DFT results

[r2SCAN] PbI2 in Fm-3m, #225: electronic contribution to the dielectric constant from r2SCAN = 6.63; vs observed: PbI2 (2H, P-3m1): electronic permittivity 6.1 (in the basal plane)
[HSE06] K2CuTaSe4 in Fddd, #70: theoretical minimum direct band gap = 2.98 eV
[r²SCAN+U] PbFeO2F in P4mm: maximum local magnetic moment = 3.86 Bohr magnetons, saturation magnetization = 0.00 T, energy change from FM to the most stable non-FM ordering = -207 meV per magnetic atom
[PBEsol] rocksalt LiCl: volume per atom = 16 A^3/atom; vs observed: volume 17.00 Å³/atom (diffraction)
[r2SCAN] PtCuAl2 in P3m1, #156: min. optical phonon freq. at Γ (imag. as negative) = 80.22 1/cm
[r²SCAN+rVV10] Sr2C6P in P-6m2, #187: flat-surface absorptance averaged over the solar spectrum = 61 %, plasmonic FOM (−Re ε/Im ε) at 633 nm = 0.00, power reflection coefficient at 633 nm = 21 %, daylight transmittance at a film thickness of 10 nm = 72 %, ΔR between polarizations at 633 nm = 7 points, ratio of the two largest principal plasma energies (smaller/larger) = 1
[r2SCAN] TaMoW2 in P4/mmm: min. optical phonon freq. at Γ (imag. as negative) = 150.1 1/cm
[PET-OMat-S (machine-learned potential)] CoPtAgAl3 in P4mm, #99: ΔHf = -0.5 eV/atom
[PET-OMAD] ZrAgAl in F-43m, #216: MLIP-predicted thermal pressure coefficient αK_T at 300 K = 2.85 MPa/K
[PBE+D3(BJ)] ordered W0.5Mo0.5S2 in C2/m, #12, 2D sheet, 1 layer: cleavage energy Ecl = 0.5 J/m^2
[RPBE] ordered AlAs0.5Sb0.5 in P-4m2, #115, at 1 GPa: electron effective mass m* = 0.16 m_e
[HSE06] Bi2HgSe2Cl4 in C2/m, #12: theoretical minimum direct band gap = 2.34 eV
[HSE06@PBE] InGaAsP in Pmc21, (010) surface, 21.5 Å film: surface IP = 5.2 eV
[isotropic Eliashberg theory in r²SCAN] YMgRh4 in F-43m, #216: isotropic Eliashberg Tc (r2SCAN) = 1.6 K
[MS2] HfS2 in P63/mmc, sheet, 4 layers: surface IP = 6.5 eV
[HSE06+D3] Nb4O5I10 in C2, #5: theoretical band-gap energy = 1.4 eV
[r²SCANh] LiBaIn2Cl5 in P-42m, #111: theoretical minimum direct band gap = 3.77 eV, ρ = 3.07 g/cm³, energy relative to competing phases = 137 meV atom⁻¹
[PBEsol] hcp Hf in P63/mmc, at 1 GPa (remark: without LO-TO splitting): highest-frequency Γ mode without LO–TO splitting = 108 1/cm
[r2SCAN] Sr3MnS5 in P63/m, #176: magnetic moment per atom = 0.0 μB/atom
[r²SCAN+rVV10] CaSnO3 in R3c, #161: magnetic moment per atom = 0.0 μB/atom
[r2SCAN] Na2Mn(SO4)F2 in C2/c: magnetic moment per atom = 0.0 μB/atom
[r2SCAN] Hf2Ge in I4/mcm, #140, -2.4% biaxial strain in the (001) plane: strain-induced change in total energy = 22.41 meV atom⁻¹, avg. in-plane stress (+ = tension) = -7.997 GPa
[r2SCAN] Rb2Co3S4 in Ibam, #72: maximum local magnetic moment = 2.18 Bohr magnetons, saturation magnetization = 0.00 T, energy change from FM to the most stable non-FM ordering = -149 meV per magnetic atom
[VASP (r²SCAN)] GaAs with 2.2×10¹³ cm⁻³ Ge at +0.5% strain (remark: the next with an even envelope): energy splitting to the next level = 19.9 meV
[r²SCAN+rVV10] Cs2SrCaBr6 in I4/m: theoretical minimum direct band gap = 5.22 eV
[PBEsol] MoS2, 2D sheet, +1.6% uniaxial strain in its plane, at right angles to a shortest lattice vector (remark: without LO-TO splitting): highest-frequency Γ mode without LO–TO splitting = 470 1/cm
[PET-OMat-S+D3(BJ) (machine-learned potential)] LaSCl in P4/nmm: volume per atom = 23 A^3/atom; vs observed: LaSCl (Pbcm): volume 28.01 Å³/atom (diffraction)
[PBEsol] rhombohedral KNbO3, -2.25% biaxial strain in the (0001) plane: theoretical band-gap energy = 2.0 eV
[r2SCAN] Cs2Pb2O3 in I213, #199: volume per atom = 27 A^3/atom
[HSE06@PBE] rock-salt MgS in Fm-3m, +2% biaxial strain in the (001) plane: theoretical band-gap energy = 3.7 eV
[r2SCAN] KLaGeS4 in P21, #4: ΔHf = -1.5 eV/atom
[PBEsol] rhombohedral LaAlO3, +2% uniaxial strain along [0001]: static εr = 30; vs observed: unstrained LaAlO3 (perovskite, R-3c): static permittivity 23.4 (at microwave frequency)